DFT results

Within DFT-HSE06, ordered Mg0.25Hg0.5Cd0.25Te (I-42m, #121) (temperature: 300) is found to have a κL,c (300 K, BTE, HSE06) of 1.05 W/m·K.

Within r2SCAN+rVV10, C12H13BN8 (P21, #4) is found to have an effective mass of electrons along the crystallographic b axis of 6.2 m0 and a me* along a of 12 m0.

Within DFT-r2SCAN, Sc3Pd12In (P4/mmm, #123) is found to have an Im ε_inter at ħω = 3 eV of 13 and an Im ε_inter at ħω = 5 eV of 6.9.

Within r2SCAN with HSE06 band edges, a vanadium-on-germanium substitution in Sr2Ge3O8 (C2/m, #12) (4h site at (0, 0.26, 0.5)) is found to have a no. of unpaired e⁻ (charge +1) of 0.00, a no. of unpaired e⁻ (charge 0) of 1 and a no. of unpaired e⁻ (charge -1) of 2.

Within DFT-r2SCAN, CsCl-type CoGa ([001], [110] shear strain component = +2.25%) (remark: without LO-TO splitting) is found to have a highest-frequency Γ mode without LO–TO splitting of 260 cm⁻¹.

Within DFT-r2SCAN, Cs2Pa3ReO12 (R-3m) is found to have an E_above_hull of 68 meV/atom, an atomization energy per atom of 6.48 eV atom⁻¹, a density of 6.38 g cm⁻³ and a formation enthalpy with spin-orbit coupling of -3.046 eV atom⁻¹.

NaCaTaO4 (Cmcm, #63) was studied in r2SCAN shifted to the HSE06 gap, where its direct absorption edge (α = 1 μm⁻¹) equals 6.18 eV, its calculated absorption onset relative to the band gap equals 0.58 eV, its direct absorption edge (α = 10 μm⁻¹) equals 7.20 eV, its direct optical absorption coefficient α at λ = 589 nm equals 0.00 per μm and its ideal solar cell efficiency for a 0.5 μm thick absorber with direct absorption only equals 0.0 %.

K3TmBi2S6 (C2/m, #12) was studied in r2SCAN+rVV10, where its electron effective mass m* equals 0.60 m0.

Within DFT-HSE06, Cd3MnCl8 (R-3m, #166) is found to have a calculated band-gap energy of 4.32 eV.

A magnesium-on-yttrium substitution in Y3Ga5O12 (Ia-3d, #230) (in the growth limit that most favours this defect) was studied in r2SCAN with HSE06 band edges (remark: further charges may be stable), where its formation energy at the VBM for charge state +1 equals 3.00 eV, its formation energy at the VBM for charge state 0 equals 2.54 eV and its formation energy at the VBM for charge state -1 equals 3.99 eV.

Within DFT-HSE06, CuAlCl4 (P-42c, #112) is found to have a calculated minimum vertical gap between the valence and conduction bands of 4.53 eV, a density of 2.41 g cm⁻³ and an E_hull (compound itself excluded from the hull) of -37 meV/atom. In experiments on CuAlCl4 (P-42c), the optical gap is 4.3 eV (powder, diffuse reflectance edge).

Within DFT-r2SCAN, VPdPt2 (I4/mmm, #139) is found to have a DOS(EF) of 0.67 per eV per atom.